Computed values

HSE06 + SOC gives holes in Sr3Ga3SbSi2O14 [P321] (remark: The holes are so heavy that they may hop rather than move in bands, which the calculation assumes) a max. power factor/τ (T = 300 K) of 11 ×10¹⁰ W/(m K² s), a max. power factor/τ (T = 600 K) of 12 ×10¹⁰ W/(m K² s) and a max. power factor/τ (T = 900 K) of 12 ×10¹⁰ W/(m K² s). r2SCAN gives Sc5Rh6In [Cmmm] a G-modulus of 67.4 GPa, an elastic modulus of 177 GPa, a Poisson ratio (ν) of 0.31, a volumetric mass density of 8.05 g/cm3, a B of 155 GPa and a universal anisotropy of 0.00. BLYP predicts that beta-cristobalite AlPO4 has a lowest optical phonon frequency at Γ (imaginary shown as negative) of -76.48 1/cm. HSE06 + SOC gives GaAs/Al0.875Ga0.125P0.875Sb0.125 on GaAs(001) a conduction band discontinuity ΔEc (positive if higher in the second layer) of -0.189 eV, a valence band discontinuity ΔEv (positive if higher in the first layer) of 0.492 eV, a calculated band gap Eg of the first layer of 1.304 eV and a calculated band gap Eg of the second layer of 1.608 eV. r2SCAN predicts that HfNbMnFe [F-43m] has a D(EF) with spin-orbit interaction of 0.34 per eV per atom and a cohesive energy Ec including the spin-orbit interaction of 5.07 eV atom⁻¹. PET-OMat-S (machine-learned potential) gives Ca on the Sr site (Ca_Sr) in Sr2H3NO6 [P-62m] (1 in every 4 substituted) a substitutional energy of 0.1 eV. r2SCAN gives BaPt4Sn12 [Im-3] a Ba 5p PDOS per atom integrated over occupied states of 6.0, an occupied Ba 5p band center relative to the Fermi level of -13.74 eV, a Pt 5d PDOS per atom integrated over occupied states of 9.0, an occupied Pt 5d band center relative to the Fermi level of -3.55 eV, a Sn 5s PDOS per atom integrated over occupied states of 1.5 and an occupied Sn 5s band center relative to the Fermi level of -7.01 eV. r²SCAN with HSE06 band edges gives Ga vacancy in AgCd2GaS4 [I-42m] (remark: further charges may be stable) an acceptor level (-/0) above Ev of 1.05 eV, an acceptor level (-/0) below Ec of 1.05 eV, a double acceptor level (2-/-) above Ev of 1.72 eV, a double acceptor level (2-/-) below Ec of 0.38 eV, a triple acceptor level (3-/2-) above Ev of 1.74 eV and a triple acceptor level (3-/2-) below Ec of 0.36 eV. r2SCAN gives Sr2MgRhZn6 [R-3m] an average Sr Bader charge of 1.35 e, an average Mg Bader charge of 1.36 e, an average Rh Bader charge of -1.23 e and an average Zn Bader charge of -0.47 e. WC predicts that TiCoNiAl [F-43m] (remark: doubtful) has a largest local spin magnetic moment μ_spin of 0.497 Bohr magnetons. r2SCAN predicts that BaPtAl6 [P4/mmm] has an average volume per atom of 21 Å³ per atom. r2SCAN predicts that a PdAuF4(11-1) slab [C2/c] (outermost layer a half layer of F, subsurface F and F) has a workfunction of 7.1 eV. r2SCAN predicts that CaPt4Sn2 [P4_2/mnm] has a DOS at the Fermi level of 0.40 per eV per atom. r2SCAN gives Rb2Zn2OS2 [C2/m] a calculated bandgap of 2.9 eV. r²SCAN+rVV10 with HSE06 band edges predicts that the In2Se3-tet/HfS2 vdW heterojunction (remark: this method failed a lab check: barrier for holes) has a valence band discontinuity ΔEv (positive if higher in the bottom layer) of -1.322 eV. HSE06 predicts that Al vacancy in MgInAlTe4 [I-4] has an acceptor level (-/0) above Ev of 0.96 eV, an acceptor level (-/0) below Ec of 1.23 eV, a double acceptor level (2-/-) above Ev of 1.26 eV, a double acceptor level (2-/-) below Ec of 0.92 eV, a triple acceptor level (3-/2-) above Ev of 1.70 eV and a triple acceptor level (3-/2-) below Ec of 0.48 eV. LDA predicts that Si7C [Pmm2] ([010] axis strained uniaxially by +2.4%) has an energy difference ΔE with respect to the unstrained lattice of 4.946 meV per atom and a uniaxial stress (tension positive) of 3.958 GPa. MS2 gives IrSi [Pm-3m] an average volume per atom of 13 Å³ per atom. Measurements on IrSi (Pnma) find a volume of 13.99 Å³/atom (diffraction). r²SCAN+U gives ScVSbO6 [C2/c] an avg. spin mag. moment per V (own + induced) of 1 Bohr magnetons. r²SCAN+rVV10 predicts that RbBa2USe5 [Immm] has a hole effective mass along the b axis of 0.44 mₑ, a c-axis hole effective mass of 6.0 mₑ and a hole effective mass along the a axis of 7.3 mₑ. r²SCAN+rVV10 predicts that BaSn2Bi [Cm] has a calculated Eg^SOC of 0.00 eV. HSEsol predicts that Gd2Co2B3C [P1] (under an applied pressure of 3 GPa) has a calculated bandgap of 0.0 eV. r2SCAN predicts that Pd4AgTe [P2_1/m] has a Re(ε) at 633 nm of -5.6 and an absorptive part ε2 of the complex permittivity for 633 nm light of 17. r²SCAN+rVV10 gives a-SiN0.111 (ρ = 2.432 g/cm³) (remark: a learned potential made the glass) a hydrostatic pressure of 0.7 GPa. r2SCAN gives Sr3Zn3In [Cmcm] an ε″ (interband, 3 eV) of 6.5 and an ε″ (interband, 5 eV) of 3.7. r²SCAN+rVV10 predicts that C17H14Cl2N2O2 [P-1] has an electron density-of-states effective mass of 4.5 mₑ, a CB effective density of states at 300 K of 2.4e+20 cm^-3, an energy separation between the two lowest conduction bands of 0.13 eV, a mh of 1.2 mₑ, a hole DOS mass mdh of 2.6 mₑ and an effective density of states in the valence band at 300 K of 1.1e+20 cm^-3. r²SCAN+rVV10 gives C20H18O8 [P-1] an energy above the convex hull of 277 meV per atom, an E_coh of 5.06 eV atom⁻¹ and a volumetric mass density of 1.60 g/cm3. PBEsol+DMFT at 600 K with J = 0.48 eV and a fixed double counting, paramagnetic predicts that Mn2SiC [P6_3/mmc] (j: 0.48, double counting: fixed, bands: pbesol, kelvin: 600) has a DMFT spectral gap in the paramagnetic state of 0.0 eV, a m*/m_band (DMFT) of 1.80, a DMFT-calculated electronic heat capacity coefficient per f.u. of 39.2 mJ/(mol K²), a largest persistent on-site moment along one axis in the paramagnetic DMFT solution of 0.72 Bohr magnetons and a maximum root-mean-square z component of the instantaneous local moment in DMFT of 1.91 Bohr magnetons. r2SCAN predicts that TaN [P-62m] has a lattice constant a of 5.210 Å, a cell parameter along the c axis of 2.913 Å, a volumetric mass density of 14.18 g/cm3 and an average nearest-neighbor distance ⟨dNN⟩ of 2.085 Å. When it is measured, a = 5.191, c = 2.906 Å (ε, hexagonal) and the density is 14.36 g/cm³ (hexagonal, theoretical density). HSE06 gives a random solid solution of Ba0.714Sr1.286In2O5 [Ima2] a calculated Eg^SOC of 2.28 eV, a calculated smallest direct band-gap energy Eg,dir of 2.28 eV and a calculated Eg bowing factor of -0.10 eV. r²SCAN+rVV10 gives amorphous B37Si32Y31 oxynitride with 50% N (remark: a learned potential made the glass) a cv (harmonic, 100 K) of 0.211 kJ/(kg K), a cv (harmonic, 150 K) of 0.329 kJ/(kg K), a cv (harmonic, 200 K) of 0.428 kJ/(kg K), a cv (harmonic, 250 K) of 0.511 kJ/(kg K), a cv (harmonic, 300 K) of 0.580 kJ/(kg K) and a cv (harmonic, 400 K) of 0.684 kJ/(kg K). r²SCAN+rVV10 gives C14H13AgF6N5P [P-1] a single-crystal elastic constant C44 of 5.5 GPa, a single-crystal elastic constant C55 of 13.1 GPa, a single-crystal elastic constant C66 of 2.9 GPa, a single-crystal elastic constant C14 of 2.6 GPa, a single-crystal elastic constant C15 of 3.8 GPa and a single-crystal elastic constant C16 of 0.5 GPa.